Simulation summary

We ran r2SCAN meta-GGA on scheelite-type SmAsO4 and found that its volume per atom is 12 A^3/atom.
We ran r2SCAN meta-GGA on FeSi17N24 (Pm) and found that its volume per atom is 11 A^3/atom.
We ran r2SCAN meta-GGA on Pb2CdS3 (I4/mmm) and found that its volume per atom is 25 A^3/atom.
We ran HSE06 hybrid DFT on CaSnS2 (P4/mmm) and found that its volume per atom is 24 A^3/atom.
When GdRuO4 (P-1) is calculated with r2SCAN meta-GGA, the volume per atom is 12 A^3/atom.
When a random alloy of Bi0.5Eu0.5VO4 (I41/amd) is calculated with r2SCAN meta-GGA, the volume per atom is 14 A^3/atom.
When FeIr2 (P-3m1) (↑↑ spin arrangement) is calculated with BEEF-vdW, the volume per atom is 14 A^3/atom.
When GaAl4P4As (Cm) is calculated with PET-OMat-S (machine-learned potential), the volume per atom is 21 A^3/atom.
When TaTi3V6W2 (R-3m) (R-3m ordered phase, 50% dissimilar pairs) is calculated with r2SCAN meta-GGA, the volume per atom is 15 A^3/atom.
When Ti2PdCu3Al2 (P-4m2) is calculated with r2SCAN meta-GGA, the volume per atom is 14 A^3/atom.
We ran r2SCAN meta-GGA on Cd3WN4 (I-42m) and found that its volume per atom is 15 A^3/atom.
We ran r²SCAN+U on NiGe2O5 (P6_3/mmc) and found that its volume per atom is 10 A^3/atom.
We ran r²SCAN+rVV10 on PbCd3Se3Te (Pmm2) ((010)-plane biaxial strain: -1.5%) and found that its volume per atom is 32 A^3/atom.
We ran r2SCAN meta-GGA on Cs4RbK3F8 (R-3m) and found that its volume per atom is 23 A^3/atom.
We ran r2SCAN meta-GGA on BaSrAu2S2F2 (P4mm) and found that its volume per atom is 20 A^3/atom.
When SiC (R-3m) is calculated with r2SCAN meta-GGA, the volume per atom is 10 A^3/atom. Experiment gives SiC (R3m) a volume of 10.33 Å³/atom (diffraction).
When Be2NiSiSe4 (I-4) is calculated with r2SCAN meta-GGA, the volume per atom is 18 A^3/atom.
We ran r2SCAN meta-GGA on LaScAg2Cd2P4 (P3m1) (1 + 1 superlattice) and found that its volume per atom is 21 A^3/atom.
When RbCeSnSe3 (P2_1/m) is calculated with r²SCAN+rVV10, the volume per atom is 34 A^3/atom.
When AgIn2AsSe2 (I-4m2) is calculated with DFT (PBEsol), the volume per atom is 28 A^3/atom.
We ran r2SCAN meta-GGA on ordered Ga0.4Al0.6P (Cm) and found that its volume per atom is 20 A^3/atom.
When Mn3Ni2 (P4/mmm) is calculated with PET-OMat-S (machine-learned potential) (remark: doubtful: it relaxed to a cell whose proportions differ from the given one's by over 8%), the volume per atom is 12 A^3/atom.
We ran r2SCAN meta-GGA on Ti4Ta2WMo2 (P-1) and found that its volume per atom is 17 A^3/atom.
We ran r2SCAN meta-GGA on Ca2CuGa3Ge4 (P-4m2) and found that its volume per atom is 20 A^3/atom.
We ran r2SCAN meta-GGA on CaNbIr (P4/nmm) and found that its volume per atom is 23 A^3/atom.
When Zr3GeO8 (I-42m) is calculated with rigid-ion Morse (force field), the volume per atom is 11 A^3/atom. In the lab, it shows a volume of 10.91 Å³/atom (diffraction).
When Si(NH3)2F4 (P21/c) is calculated with r²SCAN+rVV10, the volume per atom is 9 A^3/atom.
We ran r2SCAN meta-GGA on ScZrRuCo (P4mm) and found that its volume per atom is 16 A^3/atom.
When Ti4TaAl5 (P2/m) is calculated with r²SCAN+SOC, the volume per atom is 16 A^3/atom.
When NaPaNp2O8 (C2) is calculated with r2SCAN meta-GGA, the volume per atom is 13 A^3/atom.
When Sr2BaPbS4 (P2/m) is calculated with DFT-LDA, the volume per atom is 27 A^3/atom.
When Sc3Zr2Zn (P4/mmm) is calculated with r2SCAN meta-GGA, the volume per atom is 22 A^3/atom.